C (Fd-3m) (biaxially strained by +1.6% in the (001) plane) was studied in GW (G0W0 from PBE), where its theoretical energy gap equals 4.90 eV. Experimentally, unstrained C (diamond, Fd-3m) has a band gap of 5.6 eV (300 K).
Within DFT (LDA), NaMgAs (P4/nmm) is found to have a mean atomic volume of 21.8 Å^3/atom. In experiments on NaMgAs (P4/nmm), the volume is 23.26 Å³/atom (diffraction).
Within PET-MAD-S 1.6 (machine-learned potential), delafossite AgInO2 ((0001) in-plane biaxial strain of +3.6%, no out-of-plane cell relaxation) is found to have a strain-induced change in total energy of 26.41 meV atom⁻¹ and an average in-plane normal stress (+ tensile, − compressive) of 7.398 GPa.
Within r²SCAN+rVV10, BaBi2Po7 (R-3m) is found to have an E_f of -0.39 eV per atom.
Within DFT (LDA), Ta2WRu (P4/mmm) is found to have a mean atomic volume of 15.7 Å^3/atom.
Ga2(BO3)F3 (R32) was studied in r²SCAN0, where its theoretical E_g (direct) equals 8.13 eV, its mass density equals 5.06 g/cm³ and its signed distance to the hull of all other phases (positive above) equals 16 meV atom⁻¹.
Within PET-OMAD-S (machine-learned potential), B4 MgSe (remark: without LO-TO splitting) is found to have a highest-frequency Γ mode without LO–TO splitting of 284 cm-1.
YUAsTe2 (Cmcm) was studied in DFT (r2SCAN), where its mass density equals 7.32 g/cm³, its signed distance to the hull of all other phases (positive above) equals 128 meV atom⁻¹, its cohesive energy E_c equals 4.66 eV per atom and its N(E_F) equals 0.09 per eV per atom.
Within DFT-PBE, CsZnSbAs (P4/nmm) is found to have a theoretical energy gap of 0.00 eV.
gamma-TiAl (P4/mmm) was studied in DFT-PBEsol, where its resistivity ρ at 300 K equals 19.7 μΩ·cm. When TiAl (phase not stated) is measured, the resistivity is 48.5 μΩ cm (fused sample).
Within hybrid DFT (HSE06), CdZnSi2As4 (I-4) is found to have an E_f of -0.22 eV per atom.
Within LAK, VZrTi2N2 (Amm2) is found to have a theoretical energy gap of 0.00 eV.
Within r²SCAN+U, Zn2FeO3 (Cmc2_1) is found to have a mass density of 5.37 g/cm³ and a signed distance to the hull of all other phases (positive above) of 35 meV atom⁻¹.
NbOF3 (Imm2) was studied in hybrid DFT (HSE06), where its theoretical energy gap equals 5.25 eV.
rock-salt ZrC (Fm-3m) (+2.25% shear strain between [110] and [001]) was studied in CHGNet 0.3.0 (machine-learned potential), where its strain-induced change in total energy equals 2.049 meV atom⁻¹ and its shear stress equals 1.899 GPa.
SrSnTe2 (P4/mmm) was studied in DFT-PBEsol, where its theoretical energy gap equals 0.40 eV.
Ho2Ni2Al (Immm) was studied in DFT (r2SCAN), where its E_f equals -0.56 eV per atom.
KNa2Ni3O6 (Cm) was studied in r²SCAN+U, where its mean atomic volume equals 10.5 Å^3/atom.
Within isotropic Eliashberg theory in r²SCAN, cubic perovskite BaNbO3 (Pm-3m) is found to have a T_c (isotropic Migdal–Eliashberg) of 0.0 K.
Ge(OMe)4, 200 °C was studied in PBE-D3, where its reaction energy E_rxn on the oxide substrate equals -0.19 eV, its base-10 logarithm of the selectivity for oxide equals 0.23, its log₁₀ of the exposure P·t required to coat the hole, in Pa·s equals 5.93 and its log10 fractional coverage, slower-reacting surface equals -0.08.
Li2TlBO3 (Pmmn) was studied in hybrid DFT (HSE06), where its theoretical E_g (direct) equals 3.74 eV.
BaMgSi (P6_3/mmc) was studied in DFT (r2SCAN), where its mass density equals 3.44 g/cm³, its signed distance to the hull of all other phases (positive above) equals 93 meV atom⁻¹ and its cohesive energy E_c equals 3.19 eV per atom. When BaMgSi (anti-PbFCl type, P4/nmm) is measured, the density is 3.81 g/cm³ (directly measured density).
A sheet of MoSe2 (P21/m) (1 layer) was studied in DFT (LDA), where its cleaving energy equals 0.24 J m⁻².
Within r²SCAN+U+rVV10, Mn4SiO4(TeO3)Br2 (P21/m) is found to have an E_f of -1.97 eV per atom.
Within hybrid DFT (HSE06), Pb5V3O12Cl (P63/m) is found to have a theoretical energy gap of 3.79 eV. Measurements on Pb5V3O12Cl (P63/m) find a band gap of 2.99 eV (powder, diffuse reflectance).
Ge3Si (P-4m2) was studied in DFT-PBEsol, where its mean atomic volume equals 22.0 Å^3/atom.
Cs3MgI5 (I4/mcm) was studied in r²SCAN+rVV10, where its magnetic moment equals 0.00 μ_B/atom.
Within non-SCC DFTB (tight binding), BN (F-43m) (P = 8 GPa) is found to have a mean atomic volume of 6.2 Å^3/atom. When BN (F-43m) at ambient pressure is measured, the volume is 5.91 Å³/atom (diffraction).
Within DFT (r2SCAN), CuGaGe2As4 (Pmn21) is found to have a mass density of 5.43 g/cm³, a signed distance to the hull of all other phases (positive above) of 16 meV atom⁻¹, a cohesive energy E_c of 3.39 eV per atom and a N(E_F) of 0.02 per eV per atom.
Within r²SCAN+U, Fe3CrO6 (Cmc2_1) is found to have a magnetic moment of 0.20 μ_B/atom.
Within an independent-particle absorption spectrum (r²SCAN+rVV10, shifted to HSE06's gap), beta-Si3N4 (P63/m) is found to have an optical birefringence at 589 nm of 0.013, a real refractive index (589 nm) of 1.98 and a theoretical absorption onset relative to the band gap of 0.78 eV. Experiment gives it a refractive index of 2.02 (β, single crystal, at 589 nm, in the basal plane, immersion).
KNb(BO3)2 (R-3) was studied in hybrid DFT (HSE06), where its theoretical E_g (direct) equals 4.33 eV.